| Crystal | Space group | System | Method | Remark | Result | experiment |
|---|---|---|---|---|---|---|
| Au5CdSi | Cmcm | - | G0W0 from r2SCAN | - | G0W0 electron lifetime at 2 eV 13.2 fs; electron inelastic mean free path λ at 2 eV in the G0W0 approximation 11.6 nm; electron inelastic mean free path λ at 5 eV in the G0W0 approximation 2.5 nm; τh at 2 eV (G₀W₀) 16.7 fs; G0W0 hole inelastic mean free path at 2 eV 9.9 nm | - |
| Rb2TlCu2Cl6 | P-1 | - | HSE06 | - | calculated band gap in one spin channel 4.89 eV | - |
| AuPO4 (gold(III) phosphate) | C2/c | (001) surface plane, top layer half a layer of Au, then O, from the bulk band edges | r2SCAN | - | surface ionization potential (IP) 7.00 eV | - |
| Ca2Pd4Ga3Si | P-4m2 | - | r2SCAN | - | ε′(633 nm) -15; optical dielectric constant (imaginary part, 633 nm) 14 | - |
| beta-manganese dioxide | - | - | r2SCAN | - | V/N 9.2 A^3/atom | volume = 9.25 Å³/atom (diffraction) |
| Nb2B3(010) [Cmcm]/Cu3PSe4(110) [Pmn2_1] | - | - | r2SCAN+rVV10 | - | minimum atom–atom distance between film and substrate 2.22 Å; interface dipole barrier -0.73 eV | - |
| Ca3Ga3N5 | P-1 | - | r2SCAN | - | bulk elastic modulus 110 GPa | - |
| Ca3CdO4 | Cmmm | - | r2SCAN | - | E_f -2.74 eV atom⁻¹ | - |
| Sr2CrTaO6 | Fm-3m | - | r2SCAN+U | - | energy above hull (E_hull) 0.0 meV/atom; density 6.80 g/cm^3; DFT+SOC formation energy -3.207 eV atom⁻¹ | - |
| FePdNi | Ama2 | - | PET-OMat-S (machine-learned potential) | - | V/N 12.9 A^3/atom | - |
| BaIrRhO6 | P-31m | - | PBEsol | - | total magnetic moment per atom 0.01 μ_B/atom | - |
| Sr2CuGaO3S | P4/nmm | Dy on Sr's site, site 2c at 0.25 0.25 0.18 | r2SCAN with HSE06 band edges | 4f levels left out | (0/+) CTL above the VBM 2.04 eV; donor ionization energy (0/+) 0.02 eV | - |
| K2NiF4-type Ba2ZrS4 | - | - | HSE06 | - | clamped-ion dielectric permittivity ε(∞) 6.02; refr. index 2.45; refractive index anisotropy (Δn) 0.102; reflectivity below the band gap 0.177; αe 29.0 Å³ per formula unit | - |
| MgBeCd4Se2Te4 | C2 | +1% uniaxial strain along [010] | PBEsol | - | wavenumber of the lowest-lying optical phonon at the Brillouin zone centre (negative if imaginary) 34.42 cm⁻¹ | - |
| RbScGeBr6 | P312 | - | r2SCAN+rVV10 | - | V/N 35.0 A^3/atom | - |
| Co2P | Pnma | (102) surface | r2SCAN | - | E_vac − EF 4.65 eV | - |
| Ca3AgAu2 | P4/mmm | - | r2SCAN | - | absorption cross section per particle volume (C_abs/V) for a small sphere immersed in water, 400 to 700 nm 42 μm²/μm³; absorption cross section per particle volume (C_abs/V) for a small sphere immersed in water, 700 to 1350 nm 6.8 μm²/μm³ | - |
| Fm-3m TiC(100) on P-62m CaAgP(10-10) | - | - | r2SCAN+rVV10 | - | minimum atom–atom distance between film and substrate 1.85 Å; interface dipole barrier 0.891 eV | - |
| Ca2ZnBi2 | Ibam | - | r2SCAN+rVV10 | - | absorption cross section per particle volume (C_abs/V) for a small sphere immersed in water, 400 to 700 nm 8.4 μm²/μm³; absorption cross section per particle volume (C_abs/V) for a small sphere immersed in water, 700 to 1350 nm 1.0 μm²/μm³ | - |
| CaPtSi | P2_1/c | - | r2SCAN | - | N(EF) including spin-orbit coupling 0.20 per eV per atom; atomisation energy per atom including spin-orbit effects 4.99 eV atom⁻¹ | - |
| Fr3ThF7 | Cm | - | HSE06 | - | calculated Eg (direct) 7.29 eV; calculated band gap including spin-orbit coupling 6.91 eV; calculated Eg^dir (with SOC) 7.00 eV | - |
| Sc2AgGa2 | P4/mbm | (100) surface plane, film thickness 13.4 Å | HSE06 | - | E_vac − EF 3.73 eV | - |
| Na2Al2SiS6 | Cc | - | r2SCAN | - | energy above hull (E_hull) 0.0 meV/atom; cohesion energy 4.15 eV atom⁻¹; density 2.10 g/cm^3 | - |
| PtAl6Ge2 | P-62m | - | r2SCAN | - | bulk elastic modulus 94 GPa | - |